Calculations on Cs2PbF6 (space group Fm-3m) (on the lattice of Cs2SnF6) with DFT-r2SCAN (remark: without LO-TO splitting) yield a maximum zone-center phonon frequency (no LO-TO splitting) of 506 cm-1.
Calculations on rhombohedral Sc2SeS (space group R-3m) with DFT-PBEsol yield an electronic DOS in a window of about ±0.2 eV centered on the Fermi energy of 0.492 states/eV per atom, a mean carrier speed at the Fermi energy of 4.191 10⁵ m/s, a Hill shear modulus of 50.55 GPa, a VRH Young's modulus of 129.4 GPa, a single-crystal elastic constant C11 of 160.2 GPa and a single-crystal elastic constant C12 of 58.72 GPa.
Calculations on Cs3Tl2Cl9 (space group R-3c) with r2SCAN+rVV10 yield an EFG V_zz (Cs) of 1.36 ×10²¹ V/m², a Cs-site field-gradient asymmetry parameter of 0.22, an abs(C_Q) for Cs of 0.113 MHz, a maximum cesium nuclear quadrupole resonance (NQR) frequency of 0.024 MHz, an EFG V_zz (Tl) of 12.0 ×10²¹ V/m² and a Tl-site field-gradient asymmetry parameter of 0.00.
Calculations on amorphous Si83H10N7 at 2.344 g/cm³ with r2SCAN+rVV10 (remark: a learned potential made the glass) yield a Cahill–Pohl κ_min at 300 K of 1.1 W/mK, a Cahill-Pohl lower limit to the thermal conductivity at high T of 1.3 W/mK, a longitudinal acoustic velocity of 7.62 km/s and a transverse sound velocity of 4.29 km/s.
Calculations on V on Ga's site in BaGaAlTe4 (space group P4/nbm) with r2SCAN+rVV10 with HSE06 band edges yield an emission linewidth at 300 K for electron capture by the +1 charge state of 0.26 eV.
Calculations on cubic IrRu7 (space group Fm-3m) (+2.25% [110]/[001] shear strain) with DFT (LDA) yield an electronic DOS in a window of about ±0.2 eV centered on the Fermi energy of 1.009 states/eV per atom.
With r2SCAN + spin-orbit coupling, we obtain for monoclinic LaPdScTe3 (space group P2_1/m) (remark: The undoped crystal's own electrons and holes change the coefficient by 10 μV/K or more up to 10²⁰ per cm³ at 300 K, up to 10²⁰ at 600 K and up to 10²⁰ at 900 K, and the second set's often at heavier doping and lower temperature too. Those values, of which some even have their sign reversed, hang on the overlap, and on giving electrons and holes the same relaxation time. r2SCAN can close a real gap. HSE06 gives these bands no gap) a Seebeck coeff. (intrinsic, 3rd most conductive direction, 300 K) of 9 uV/K, a Seebeck coeff. (intrinsic, 3rd most conductive direction, 600 K) of 8 uV/K and a Seebeck coeff. (intrinsic, 3rd most conductive direction, 900 K) of 6 uV/K.
Calculations on orthorhombic tantalum pentoxide (space group Cmmm) (at a pressure of 6 GPa) with DFT-HSE06 yield a volume of 13 Å3/atom. Experiment gives Ta2O5 (Pmmm) at ambient pressure a volume of 12.73 Å³/atom (diffraction).
With DFT-r2SCAN, we obtain for Fe2IrGe (space group F-43m) a real relative permittivity (n² − k²) at 633 nm of -6.1 and a dielectric loss factor ε″ at 633 nm wavelength of 30.
With DFT-r2SCAN, we obtain for orthorhombic Y3Cu2Zn9 (space group Immm) a ρλ along the worst axis of 18.4 ×10⁻¹⁶ Ω m².
With rev-vdW-DF2, we obtain for tetragonal germanium disulfide (space group P4_2/nmc) a median energy of optical excitations of 5.437 eV.
With HSE06 + spin-orbit coupling, we obtain for n-type carriers in orthorhombic SrYAgTe2S (space group Cmcm) a Seebeck coefficient (1e+18 cm⁻³ doping, 300 K) of -411 uV/K, a Seebeck coefficient (1e+19 cm⁻³ doping, 300 K) of -220 uV/K, a Seebeck coefficient (1e+20 cm⁻³ doping, 300 K) of -75 uV/K and a Seebeck coefficient (1e+21 cm⁻³ doping, 300 K) of -25 uV/K.